formula & symmetry & functional & result & experimental value \\
\hline
FeSi-type ruthenium monosilicide & P213, No. 198 & r2SCAN & crystal density 8.24 g/cc; formation energy with respect to competing phases -76 meV/atom; cohesion energy 6.14 eV per atom & density = 8.25 g/cm³ (FeSi type) \\
VCrO3F & Amm2, No. 38 & r2SCAN+U & crystal density 4.56 g/cc & - \\
SbB5O8F2 & Cmc21, No. 36 & r2SCAN & crystal density 3.39 g/cc; formation energy with respect to competing phases 5 meV/atom; cohesion energy 6.10 eV per atom & - \\
SnCdLi2 & F-43m, No. 216 & r2SCAN & crystal density 5.25 g/cc; formation energy with respect to competing phases -34 meV/atom; cohesion energy 2.23 eV per atom; Fermi-level density of states 0.04 per eV per atom & - \\
Ti16Nd9Li5O48 & Pm, No. 6 & r2SCAN & crystal density 5.26 g/cc; formation energy with respect to competing phases 24 meV/atom & - \\
LiMgN & F-43m & PBEsol & crystal density 2.455 g/cc; mean nearest-neighbour distance 2.150 Å; a-axis lattice constant 4.965 Å; average of the 4 shortest interatomic distances from the Mg site 2.150 Å & a = 4.955 Å (experimental value quoted from Kuriyama and co-workers); LiMgN (antifluorite type): density = 2.41 g/cm³ \\
CuPtCo2 & P4/nmm, No. 129 & r2SCAN & crystal density 12.79 g/cc; formation energy with respect to competing phases 60 meV/atom; cohesion energy 4.83 eV per atom; Fermi-level density of states 0.61 per eV per atom & - \\
WHfSi & P-62m, No. 189 & rev-vdW-DF2 & crystal density 13.19 g/cc; formation energy with respect to competing phases 101 meV/atom; Fermi-level density of states 1.08 per eV per atom & - \\
AgNa3S2 & Ibam, No. 72 & r2SCAN+rVV10 & crystal density 2.94 g/cc; formation energy with respect to competing phases -6 meV/atom; cohesion energy 3.13 eV per atom & - \\
CoBe4Ga & F-43m & r2SCAN & crystal density 5.20 g/cc; formation energy with respect to competing phases -38 meV/atom; cohesion energy 3.98 eV per atom & - \\
BiAuSr & P63mc, No. 186 & r2SCAN & crystal density 9.13 g/cc; cohesion energy 3.35 eV per atom; Fermi-level density of states 0.04 per eV per atom & - \\
PtRb2 & Fm-3m, No. 225 & r2SCAN & crystal density 5.01 g/cc; cohesion energy 2.41 eV per atom & - \\
RhMg2H6 & Fm-3m, No. 225 & r2SCAN+rVV10 & crystal density 3.72 g/cc; formation energy with respect to competing phases 66 meV/atom; cohesion energy 2.88 eV per atom; Fermi-level density of states 0.22 per eV per atom & - \\
magnesium ferrite & R-3m, No. 166 & r2SCAN & crystal density 4.48 g/cc; formation energy with respect to competing phases 41 meV/atom; cohesion energy 5.24 eV per atom & MgFe2O4 (spinel, Fd-3m): density = 4.52 g/cm³ (given as specific gravity) \\
chalcopyrite MgSiN2 & I-42d & PBE & crystal density 3.09 g/cc; formation energy with respect to competing phases 29 meV/atom; cohesion energy 5.27 eV per atom & MgSiN2 (Pna21): density = 3.12 g/cm³ (X-ray density, X-ray powder diffraction) \\
RhKCs2F6 & Fm-3m, No. 225 & r2SCAN & crystal density 4.66 g/cc; formation energy with respect to competing phases -47 meV/atom; cohesion energy 3.96 eV per atom & density = 4.59 g/cm³ (elpasolite, powder) \\
Li6OF4 & R-3m, No. 166 & r2SCAN+rVV10 & crystal density 2.25 g/cc; formation energy with respect to competing phases 48 meV/atom; cohesion energy 4.29 eV per atom & - \\
KBeBr3 & C2/m & r2SCAN+rVV10 & crystal density 3.22 g/cc; cohesion energy 3.35 eV per atom & - \\
aluminum oxychloride & Pca21, No. 29 & r2SCAN & crystal density 2.26 g/cc; formation energy with respect to competing phases 11 meV/atom; cohesion energy 5.20 eV per atom & AlOCl (Pmmn): density = 2.6 g/cm³ (powder, X-ray density, X-ray diffraction) \\
SnNa2Sb2 & I-42d, No. 122 & r2SCAN+rVV10 & crystal density 4.23 g/cc; formation energy with respect to competing phases 37 meV/atom; cohesion energy 2.59 eV per atom & - \\
Ni2GdGe2 & I4/mmm, No. 139 & PBE & crystal density 8.44 g/cc; cohesion energy 4.82 eV per atom; Fermi-level density of states 0.72 per eV per atom & - \\
NaAuF4 & P4/mcc & r2SCAN & crystal density 5.69 g/cc; formation energy with respect to competing phases 67 meV/atom; cohesion energy 3.18 eV per atom & NaAuF4 (KBrF4 type, I4/mcm): density = 5.88 g/cm³ (powder, X-ray density) \\
Bi2GeO5 & Cmc21 & r2SCAN+rVV10 & crystal density 8.26 g/cc; formation energy with respect to competing phases -1 meV/atom; cohesion energy 4.52 eV per atom & - \\
LuCrOSe2 & C2/m & r2SCAN & crystal density 7.75 g/cc; formation energy with respect to competing phases 77 meV/atom; cohesion energy 5.16 eV per atom; Fermi-level density of states 0.02 per eV per atom & - \\